strontium gallium telluride (SrGa2Te4) (space group Cccm) was studied in DD-r2SCANH with spin-orbit coupling, where its computed VBM–CBM gap equals 1.05 eV. In experiments on SrGa2Te4 (I4/mcm), the band gap is 0.93 eV (powder, 295 K, diffuse reflectance).

In3AgP2Se2 (space group P-4m2) was studied in r2SCAN with spin–orbit coupling (remark: The undoped crystal's own electrons and holes change the coefficient by 10 μV/K or more up to 10¹⁸ per cm³ at 600 K and up to 10¹⁹ at 900 K, and the second set's often at heavier doping and lower temperature too. Those values, of which some even have their sign reversed, hang on the gap, and on giving electrons and holes the same relaxation time. r2SCAN usually makes a gap too narrow. HSE06 gives these bands a gap of 0.92 eV), where its intrinsic Seebeck coefficient at room temperature equals -590 uV/K, its intrinsic Seebeck coefficient at 600 K equals -287 uV/K and its intrinsic Seebeck coefficient at 900 K equals -188 uV/K.

WIr on In2AsP(001) was studied in r2SCAN with HSE06 band edges (remark: this method failed its lab check), where its n-type barrier height equals 0.16 eV and its p-type barrier height equals 0.59 eV.

Within r2SCAN with hybrid band edges, the Ca0.8Al0.2O1.1/GaN interface (remark: a learned potential made the glass) is found to have a valence band offset (barrier for holes) of 0.921 eV.

Within DFT (r2SCAN), olivine-type Mg2SiS4 is found to have a magnesium phonon band centre of 223 cm⁻¹, a silicon phonon band centre of 396 cm⁻¹ and a sulfur phonon band centre of 255 cm⁻¹.

R-Nb2O5 (+1.5% biaxial strain in the (100) plane) was studied in DFT-PBEsol, where its computed VBM–CBM gap equals 2.26 eV. In the lab, Nb2O5 (phase not stated) shows a band gap of 3.4 eV (n-type).

NiZrBN (space group P4/nmm) was studied in DFT (r2SCAN), where its spectral extent of optical hyperbolicity equals 0.00 eV and its interband ε_2 averaged over 800–2500 nm equals 20.

AgGaCl3Br (space group P1) was studied in DFT (r2SCAN), where its minimum optical phonon frequency ω_min at the Γ point (imaginary modes negative) equals 26.68 cm⁻¹, its one-third of the trace of the high-frequency dielectric tensor equals 2.894 and its long-wavelength refractive index n_∞ averaged over polarisation directions equals 1.701.

Within r2SCAN+rVV10, a film of tetragonal TaP(001) on Pu2C3-type Y2C3(110) is found to have a shortest nearest-neighbour distance across the interface of 2.00 Å.

Mg4As2Te (space group I-4m2) was studied in DFT (r2SCAN), where its enthalpy of formation equals -0.81 eV per atom.

Within DFT (r2SCAN), the tin-nitrogen pair (Sn_Hf–N_O) in monoclinic HfO2 is found to have a lowest energy found at a separation of 3.84 Å relative to the nearest-neighbor pair (charge state -1) of 0.28 eV, a lowest energy found at a separation of 4.02 Å relative to the nearest-neighbor pair (charge state -1) of 0.31 eV, a lowest energy found at a separation of 4.24 Å relative to the nearest-neighbor pair (charge state -1) of 0.26 eV, a lowest energy found at a separation of 4.36 Å relative to the nearest-neighbor pair (charge state -1) of 0.27 eV, a lowest energy found at a separation of 4.45 Å relative to the nearest-neighbor pair (charge state -1) of 0.30 eV and a lowest energy found at a separation of 4.49 Å relative to the nearest-neighbor pair (charge state -1) of 0.28 eV.

Within DFT (r2SCAN), HoNiAl (space group P-62m) is found to have an enthalpy of formation of -0.63 eV per atom.